DFT results

Task: estimate the PBEsol+DMFT result for VZnAl2 (I-4m2).
Answer: γ_el 7.188 mJ/(mol K²)

Task: estimate the PBEsol+DMFT result for intermetallic TaRhNiCu (I4̄m2).
Answer: γ_el 4.468 mJ/(mol K²)

Task: estimate the PBEsol+DMFT result for the (110) surface of YCrO4 (I41/amd) (5.0 Å film).
Answer: γ_el 42.480 mJ/(mol K²)

Task: estimate the PBEsol+DMFT result for intermetallic Ta₂CrFe₂Ru (C2/m).
Answer: γ_el 23.826 mJ/(mol K²)

Task: estimate the PBEsol+DMFT result for Ni2Al3 (I4/mmm).
Answer: γ_el 2.940 mJ/(mol K²)

Q: What does PBEsol+DMFT give for ScPd5Ge2 (Immm)?
A: The γ_el is 7.904 mJ/(mol K²).

Q: What does PBEsol+DMFT give for the (010) surface of Ni2Si (Pmmn) (5.6 Å film)?
A: The γ_el is 6.483 mJ/(mol K²).

Task: estimate the PBEsol+DMFT result for NiSr₂O₃F (P4/nmm).
Answer: γ_el 46.746 mJ/(mol K²)

Q: What does PBEsol+DMFT give for Y2Ni2Te (P-6m2) (-2% biaxial strain in the (0001) plane)?
A: The γ_el is 15.515 mJ/(mol K²).

Measurements on LaNi2P2 (I4/mmm) find a Sommerfeld coefficient of 7.4 mJ/(mol K²) (at low temperatures, from the heat capacity, on a polycrystal).
Task: estimate the PBEsol+DMFT result for LaNi₂P₂ (lanthanum nickel phosphide) (I4/mmm) (at 5 GPa).
Answer: γ_el 4.630 mJ/(mol K²)

Q: What does PBEsol+DMFT give for Ni₂P (nickel phosphide) (I4/mcm) (lattice parameters set to Ni₂B values)?
A: The γ_el is 1.617 mJ/(mol K²).

Q: What does PBEsol+DMFT give for Co₂N (cobalt nitride) (Pnnm)?
A: The γ_el is 14.745 mJ/(mol K²).